Simulation summary

compound & space group & system & method & volume [Å³/atom] & experimental value \\
\hline
C & Fd-3m & - & SCC-DFTB (tight binding) & 5.6 & volume = 5.67 Å³/atom (diffraction) \\
C6H11NO & C2/c & - & r2SCAN+rVV10 & 8.0 & volume = 8.73 Å³/atom (diffraction) \\
tetragonal NaZn$_{2}$GaO$_{4}$ & I$\bar{4}$2m, #121 & biaxial ε$_{∥}$ = +2%, (110) plane & r2SCAN meta-GGA & 12.5 & - \\
tetragonal Re$_{2}$Al & I4/mmm, #139 & - & vdW-DF3-opt2 & 14.3 & - \\
orthorhombic ScGaAl & Pmma, #51 & - & r2SCAN+SOC & 17.8 & - \\
tetragonal SrBe$_{2}$PAs & I4mm, #107 & - & DFT (PBEsol) & 17.2 & - \\
triclinic SrMn$_{2}$AsN$_{2}$ & P$\bar{1}$, #2 & - & r2SCAN meta-GGA & 18.9 & - \\
cubic MgSnF$_{6}$ & Fm$\bar{3}$m, #225 & - & PET-MAD-S 1.6 (machine-learned potential) & 15.3 & - \\
orthorhombic ordered Mg$_{0.5}$Hg$_{0.5}$Se & Pmn2$_{1}$, #31 & - & r2SCAN meta-GGA & 27.8 & - \\
tetragonal NiAuIn$_{4}$ & P4/mmm, #123 & - & PET-OMat-S (machine-learned potential) & 22.3 & - \\
tetragonal Sc$_{2}$Sb & P4/nmm, #129 & - & PET-OMAD-S (machine-learned potential) & 22.4 & volume = 23.09 Å³/atom (293 K, diffraction) \\
trigonal Sr$_{3}$Mn$_{2}$FeO$_{9}$ & P$\bar{3}$m1, #164 & - & r2SCAN+U & 11.4 & - \\
trigonal RbSn$_{3}$Sb$_{3}$ & P3m1, #156 & - & HSE06 hybrid DFT & 35.8 & - \\
rhombohedral Ti$_{6}$WIn & R$\bar{3}$m, #166 & - & r2SCAN meta-GGA & 17.7 & - \\
orthorhombic Ba$_{2}$AgBi & Cmcm, #63 & - & r2SCAN+rVV10 & 43.2 & - \\
monoclinic SrSeO$_{4}$ & P2$_{1}$/c, #14 & - & RPBE & 16.2 & volume = 14.52 Å³/atom (diffraction) \\